Calculated properties

We ran PBE+D3(BJ) on a two-dimensional (2D) nanosheet of BiSbSe3 [R3m] (2 layers) and found that its cleavage energy is 0.4 J m⁻².
We ran DFT-r2SCAN on NiCuRu [P3m1] and found that its atomic volume is 12 Å³ per atom.
We ran PET-MAD-S 1.6+D3(BJ) (machine-learned potential) on a two-dimensional (2D) nanosheet of W2SSe3 [P2/m] (1 layer) and found that its cleavage energy is 0.4 J m⁻².
When ZnCd3Se4 [Cm] is calculated with Stillinger-Weber (force field), the B0 is 57 GPa.
When cubic InP [F-43m] (-1% biaxial strain in the (110) plane) is calculated with DFT-PBEsol, the Voigt–Reuss–Hill shear modulus is 31.94 GPa, the Hill-averaged Young's modulus is 83.24 GPa, the strain energy Es is 2.045 meV atom⁻¹, the average of the two in-plane principal stresses (tension taken as positive) is -1.292 GPa and the Poisson's ratio (Voigt–Reuss–Hill average) is 0.303. Experiment gives unstrained InP (F-43m) a Young's modulus of 89 GPa and a Poisson's ratio of 0.292 (isotropic average of measured elastic constants). Experiment gives unstrained InP (zincblende, F-43m) a shear modulus of 36.5 GPa (isotropic polycrystal average).
When CoNiPd2 [I4/mmm] is calculated with DFT-r2SCAN, the atomic volume is 13 Å³ per atom.
When LiMn5O10 [Cm] is calculated with r2SCAN+U, the atomic volume is 12 Å³ per atom.
We ran DFT-PBE on tetragonal scheelite NaIO4 and found that its magnetic moment per atom is 0.0 μ_B/atom.
We ran DFT-HSE06 on BiCl3 [P2_1/m] and found that its computed energy band gap is 4.0 eV.
When Rb2Te3 [Pmmn] is calculated with DFT-HSE06, the computed energy band gap is 1.5 eV.
When Ga-doped Si (10^19.43 cm⁻³) grown at 650 °C is calculated with VASP (PBEsol), the log10 of the free hole concentration p in cm⁻³ is 19.43, the log10 of the solubility limit in cm⁻³ is 19.23 and the supersaturation in energy terms is 0.0469 eV.
When LiMnO3 [C2/m] is calculated with DFT-HSE06, the largest site-resolved magnetic moment is 2.50 Bohr magnetons and the saturation magnetic polarisation Js is 0.00 T.
When Ba3AcGaSi7 [P-6m2] is calculated with DFT-r2SCAN, the formation energy from the elements is -0.5 eV/atom.
We ran DFT-r2SCAN on Li9Zn2P2F7 [Pm] and found that its crystallographic density Dx is 3.07 g/cm^3, its E_compound − E_competing phases is 30 meV atom⁻¹ and its cohesion energy is 3.89 eV/atom.
When AlWRuC [P-6m2] is calculated with PET-MAD-S 1.6 (machine-learned potential), the formation energy from the elements is 0.0 eV/atom.
When GeSi3 [I-42d] is calculated with DFT-r2SCAN, the crystallographic density Dx is 3.14 g/cm^3 and the E_compound − E_competing phases is 6 meV atom⁻¹.
We ran DFT-PBEsol on ZnSiO3 [Cm] (remark: doubtful) and found that its hole eff. mass (directional harmonic avg.) is 1.454 m_e.
When WMoRu2 [Pmm2] is calculated with DFT-r2SCAN, the magnetic moment per atom is 0.0 μ_B/atom.
We ran DFT-PBEsol on matlockite (PbFCl) [P4/nmm] (remark: doubtful) and found that its hole eff. mass (directional harmonic avg.) is 0.912 m_e.
When Cs3TaSe5 [P6_3/m] is calculated with r2SCAN+rVV10, the crystallographic density Dx is 5.33 g/cm^3, the E_compound − E_competing phases is 74 meV atom⁻¹, the cohesion energy is 3.86 eV/atom and the electronic density of states at the Fermi level N(EF) is 0.46 per eV per atom.
When BiBrCl2 [Immm] is calculated with r2SCAN+D4, the atomic volume is 32 Å³ per atom.
When ScAlSi2O7 [C2] is calculated with DFT-HSE06, the computed minimum direct energy gap is 6.65 eV.
We ran DFT-PBE on CsV2Se4 [P-1] and found that its largest site-resolved magnetic moment is 1.44 Bohr magnetons, its saturation magnetic polarisation Js is 0.18 T and its FM stabilisation energy against the most favourable competing order is 0.0 meV per magnetic atom.
We ran DFT-PBEsol on N substituting for C (NC) in Nb2C [P-3m1] (1 in 9) (remark: doubtful: it includes the strain energy of another functional's geometry) and found that its energy of substitution is -1.5 eV.
We ran r2SCAN+rVV10 on ScI3Cl2 [C2/m] and found that its crystallographic density Dx is 4.21 g/cm^3 and its cohesion energy is 3.24 eV/atom.
We ran DFT-PBEsol on Mg8SnGe3 [Pm-3m] and found that its formation energy from the elements is -0.3 eV/atom.
We ran r2SCAN+U on NaNiBO3 [P2_13] and found that its αV/3 (r2SCAN+U, full QHA, 300 K) is 20.9 ×10⁻⁶ K⁻¹ and its fraction of the positive contribution to thermal expansion canceled by modes with negative Grüneisen parameters at room temperature (r2SCAN+U) is 0.0 %.
When zinc-blende AlAs [F-43m] (-0.75% biaxial strain in the (110) plane) is calculated with GFN1-xTB (tight binding), the strain energy Es is 0.895 meV atom⁻¹ and the average of the two in-plane principal stresses (tension taken as positive) is -0.891 GPa.
When KAu5S4 [I4/m] is calculated with the learned potential PET-MAD, at its own relaxed structure and not DFT's, the equilibrium volume predicted by a machine-learned interatomic potential is 28.50 Å³ per atom, the MLIP formation energy (MLIP-relaxed structures) is -0.273 eV/atom and the MLIP energy above competing phases (MLIP-relaxed structures) is 69 meV atom⁻¹.
When the (110) surface of Mn3Si [Fm-3m] (7.9 Å film) is calculated with PET-OMat-S (machine-learned potential), the E_surf is 2.3 J m⁻².
We ran DFT-r2SCAN on NaCuFe2S4 [P1] and found that its largest site-resolved magnetic moment is 3.22 Bohr magnetons, its saturation magnetic polarisation Js is 0.00 T and its FM stabilisation energy against the most favourable competing order is -514 meV per magnetic atom.
When diamond (C) with 10^18.5 cm⁻³ of beryllium incorporated during growth at 1600 °C is calculated with our DFT code (r2SCAN), the log10 of the solubility limit in cm⁻³ is 12.06 and the supersaturation in energy terms is 3.23 eV.